Crystal  Space group  Case  Method  Remark  Result  experimental value
orthorhombic NaVO3  Pbcn, #60  -  HSE06  -  computed band gap 4.9 eV  NaVO3 (C2/c): band gap 3.1 eV (powder, 295 K, diffuse reflectance)
coesite (SiO2)  C2/c, #15  N incorporated on the O sublattice, 8f site at (0.21, 0.46, 0.98)  r2SCAN with HSE06 band edges  -  ZPL (e⁻ capture at q = 0) 4.12 eV; E_rel (e⁻ capture at q = 0) 1.33 eV; ⟨ħω⟩ (e⁻ capture, initial q = 0) 100 meV; Huang–Rhys factor (lower bound) for electron capture in the 0 charge state 13.3; classical NMP barrier (e⁻ capture, initial charge state 0) 1.47 eV; E_em (radiative e⁻ capture, initial charge 0) 2.79 eV  -
trigonal ordered In0.5Ga0.25Al0.25Se  P3m1, #156  -  r²SCAN  -  total magnetic moment per atom 0.0 μB per atom  -
Ba8IrPdPt2  Cmmm  -  r²SCAN  -  mean Ba Bader volume 40.9 Å³; mean Ir Bader volume 47.6 Å³; mean Pd Bader volume 47.7 Å³; mean Pt Bader volume 47.6 Å³  -
monoclinic In4Se3S2  C2/m, #12  -  r2SCAN+rVV10  -  average phonon frequency of the In atoms 101 cm⁻¹; average phonon frequency of the Se atoms 122 cm⁻¹; average phonon frequency of the S atoms 210 cm⁻¹  -
Na(110)/Hf-terminated SrHfO3(101) interface  -  -  r2SCAN+rVV10  this method failed a lab check: a work of adhesion's change between two substrates  interfacial work of separation 0.82 J m⁻²; W_ad (capped at 2γ_metal) 0.53 J m⁻²; contact angle 0 deg  -
cubic ordered Cd0.25Zn0.75Te  P-43m, #215  at a temperature of 300 K  r2SCAN+rVV10  -  50% thermal conductivity accumulation frequency 31 cm⁻¹; 90% thermal conductivity accumulation frequency 76 cm⁻¹  -
cubic Nb3Au2N  P4132, #213  -  r²SCAN  -  rigidity modulus 96.9 GPa; elastic modulus (E) 255 GPa; Poisson coefficient 0.32; density 12.6 g/cm^3; bulk modulus 230 GPa; universal elastic anisotropy index 0.01  -
monoclinic PaNp2S3  C2/m, #12  -  r²SCAN  -  absolute value of the spin moment μ_S at the Pa site (SOC included) 0.33 μB; absolute value of the spin moment μ_S at the Np site (SOC included) 3.41 μB; total spin magnetic moment with spin-orbit coupling 3.49 μB per formula unit  -
orthorhombic YbCoGe2  Cmcm, #63  -  r²SCAN  -  maximum phonon wavenumber 314 cm⁻¹; DOS-weighted average phonon frequency ω_av 152 cm⁻¹; first-moment Debye temperature 292 K; widest phononic band gap 10 cm⁻¹; zero-point energy correction 28.3 meV/atom; mass-specific isochoric heat capacity at 298 K 0.250 J g⁻¹ K⁻¹  -
tetragonal In15Sn4Bi  P4/mmm, #123  -  r²SCAN  -  bare intraband plasma frequency ħω_p 8.10 eV; lowest plasmon energy 11.46 eV; plasmonic quality factor −ε_1/ε_2 at 633 nm 1.6; fraction of incident sunlight absorbed by an opaque specimen 12 %; visible light transmittance of a 10 nm film 13 %; spectral width of the hyperbolic regime 0.00 eV  -
La6SnP2Te3  C2/m  -  r2SCAN+rVV10  metallic, and in good metals electrons carry most of the heat  bulk-to-shear modulus ratio 1.80; longitudinal sound velocity 4.24 km/s; shear-wave speed c_s 2.40 km/s; average speed of sound 2.67 km/s; Debye temperature 250 K; theoretical minimum κ_L 0.50 W/m-K  -
orthorhombic BaRhIn2  Cmcm, #63  -  r²SCAN  -  E_form -0.6 eV per atom  -
NdFe4Sb12  Im-3  (110) surface, ending in 2 Sb over Fe2Sb2  r²SCAN  -  work function 4.6 eV  -
Fm-3m SrF2(111) on R3m InSe(0001)  -  -  r2SCAN+rVV10 with HSE06 band edges  -  valence-band edge of SrF2 above that of InSe -3.88 eV; conduction-band edge of SrF2 above that of InSe 4.06 eV  -
tetragonal GeS2  I-42d, #122  -  r²SCAN  -  largest component of the Pockels tensor 4.68 pm/V; maximum electro-optic figure of merit n³r 57.4 pm/V; largest n³r divided by the dielectric constant along the field 7.34 pm/V  -
cubic ordered K0.25Li0.75PaO3  Im-3, #204  -  r²SCAN  -  average volume per atom 14 Å³ per atom  -
RhGeRuO6  P42nm  -  r²SCAN  -  fractional change in magnetic moment per fractional change in volume 1.35; bulk modulus 260 GPa  -
Ca3CoAl4O10  Pca21  -  r2SCAN+U  -  hole effective mass along [010] 5.6 m0; hole effective mass along the c axis 18 m0  -
Cs3Au3Bi2  Cmcm  -  HSE06  -  computed band gap 1.4 eV  -
triclinic AgAlSn  P-1, #2  -  r²SCAN  -  N(E_F) with SOC 0.36 per eV per atom  -
tetragonal ordered CuIn0.5Ga0.5Se2  I-4, #82  -  r²SCAN  -  average Bader charge of Cu 0.42 e; average Bader charge of In 1.12 e; average Bader charge of Ga 1.05 e; average Bader charge of Se -0.75 e  -
tetragonal Sm2MoMn3Si4  P-4m2, #115  (001) face  r²SCAN  -  surface energy per unit area 1.7 J m⁻²  -
cubic FeNiRuAl  F-43m, #216  -  r²SCAN  -  real part ε_1 of the complex permittivity for 633 nm light 8.7; dielectric loss factor ε″ at 633 nm wavelength 27  -
half-Heusler LaPdBi  -  -  r2SCAN shifted to the HSE06 gap+SOC  -  direct absorption coefficient at 589 nm 45 per μm; ideal solar cell efficiency for a 0.5 μm thick absorber with direct absorption only 3.0 %  -
rhombohedral La2MgTiO6  R-3, #148  -  r²SCAN  -  valence-band separation E_v1 − E_v2 0.13 eV  -
CdPo  F-43m  (110) surface  r2SCAN+rVV10  -  surface energy per unit area 0.3 J m⁻²  -
tetragonal YZn4Ga3  P4/mmm, #123  -  r²SCAN  -  density of states at the Fermi level 0.20 per eV per atom  -
rhombohedral CsInI3  R-3, #148  -  PBEsol  -  average volume per atom 44 Å³ per atom  -
cubic Co7Sn  Fm-3m, #225  +2.4% [110] uniaxial strain  PBEsol+DMFT  -  long-time d-shell moment in the paramagnet (maximum over sites) 0.964 μB; maximum equal-time d-shell moment 1.707 μB; quasiparticle mass enhancement factor m*/m_b 2.163  -
rhombohedral KCoS2  R3m, #160  -  PBEsol  -  average electron effective mass 0.48 m0  -
rhombohedral CaY2SnO6  R3, #146  -  r²SCAN  -  frequency of the strongest IR mode 424 cm⁻¹; maximum IR mode intensity 1642 km/mol; total infrared absorption intensity 7900 km/mol; highest polar longitudinal optical phonon frequency 642 cm⁻¹  -